Zn$_4$SSe$_2$Te [No. 156] by GGA-PBEsol => mean atomic volume 22.9 Å3/atom
LaKGe$_2$O$_6$ [No. 44] by PBEsol+U => mean atomic volume 11.0 Å3/atom
Ga$_3$Ir$_2$Co [No. 123] by r²SCAN => mean atomic volume 13.2 Å3/atom
NiMg$_8$ [No. 139] by r²SCAN => mean atomic volume 20.2 Å3/atom
InNbTaC [No. 187] by r²SCAN => mean atomic volume 15.7 Å3/atom
Sn$_2$In$_3$RuSc$_3$ [No. 189] by r²SCAN => mean atomic volume 22.2 Å3/atom
SrNi3O4 [Pm-3n] by OFR2 => mean atomic volume 10.5 Å3/atom
cubic TiLaO$_3$, at 8 gigapascals by PET-MAD-S 1.6 (machine-learned potential) => mean atomic volume 11.6 Å3/atom [experimental value: TiLaO3 (Pm-3m) at ambient pressure: volume 12.05 Å³/atom (diffraction)]
Ti$_3$N [No. 182] by WC => mean atomic volume 13.6 Å3/atom
Np$_3$AcCs$_2$O$_{12}$ [No. 12] by r²SCAN => mean atomic volume 18.9 Å3/atom
CoMn$_3$Ta$_2$ [No. 166] by r²SCAN => mean atomic volume 12.7 Å3/atom
Zn$_2$RuZr$_3$ [No. 123] by LDA => mean atomic volume 17.0 Å3/atom
GeIrSe [P21/c] by r²SCAN+rVV10 => mean atomic volume 17.9 Å3/atom
ScPd6Au5 [Immm] by r²SCAN => mean atomic volume 16.2 Å3/atom
Ca$_2$AsH [No. 129] by r²SCAN+D3(BJ) => mean atomic volume 19.4 Å3/atom
NbSi$_5$C$_4$Ge$_2$ [No. 156] by SevenNet-0 (machine-learned potential) => mean atomic volume 13.9 Å3/atom
AlAg [No. 131] by r²SCAN => mean atomic volume 16.4 Å3/atom [experimental value: AlAg (R-3m): volume 17.18 Å³/atom (diffraction)]
C$_2$I$_4$O$_2$Pt$_2$ [No. 15], at 4 gigapascals by rev-vdW-DF2 => mean atomic volume 23.6 Å3/atom
CeSr$_2$Cs$_3$Se$_6$ [No. 12] by r²SCAN+rVV10 => mean atomic volume 35.6 Å3/atom
Sn$_3$Cd$_2$Cu$_{13}$ [No. 119] by r²SCAN => mean atomic volume 14.2 Å3/atom
Ni$_3$W [No. 59] by EAM (force field) (remark: doubtful: it relaxed to a cell whose proportions differ from the given one's by over 8%) => mean atomic volume 11.9 Å3/atom
SnCdCu$_2$Se$_3$Te [No. 40] by GGA-PBEsol => mean atomic volume 25.3 Å3/atom
ZnMnCl6 [P-31m] by r²SCAN+U+rVV10 => mean atomic volume 23.6 Å3/atom
Zr3W2 [I4/mmm], -0.8% uniaxial strain along [001] by GGA-PBEsol => mean atomic volume 19.0 Å3/atom
ScPSe$_2$S$_2$ [No. 2] by r²SCAN+rVV10 => mean atomic volume 24.0 Å3/atom
LaMgPd4Al2 [R-3m] by r²SCAN => mean atomic volume 17.9 Å3/atom
tetragonal TbPO$_4$ by revPBE => mean atomic volume 12.7 Å3/atom [experimental value: volume 12.13 Å³/atom (diffraction)]
Bi$_2$Sc$_3$Te [No. 12] by r²SCAN+rVV10 => mean atomic volume 26.3 Å3/atom
Ni$_4$AuPdRh$_2$Ge$_4$ [No. 107], +1.6% equibiaxial strain in (001) by r²SCAN => mean atomic volume 13.7 Å3/atom
rhombohedral perovskite GaLaO$_3$, +1.2% uniaxial strain parallel to [1$\bar{1}$00] by PET-OMat-S (machine-learned potential) => mean atomic volume 12.3 Å3/atom [experimental value: unstrained GaLaO3 (R-3c): volume 11.91 Å³/atom (diffraction)]
Co$_2$B [No. 140], at 5 gigapascals by MACE-MPA-0 (machine-learned potential) => mean atomic volume 8.4 Å3/atom [experimental value: Co2B (I4/mcm) at ambient pressure: volume 8.85 Å³/atom (diffraction)]
GaPd$_6$Ba$_2$As [No. 166], -0.5% uniaxial strain parallel to [0001] by r²SCAN+rVV10 => mean atomic volume 21.5 Å3/atom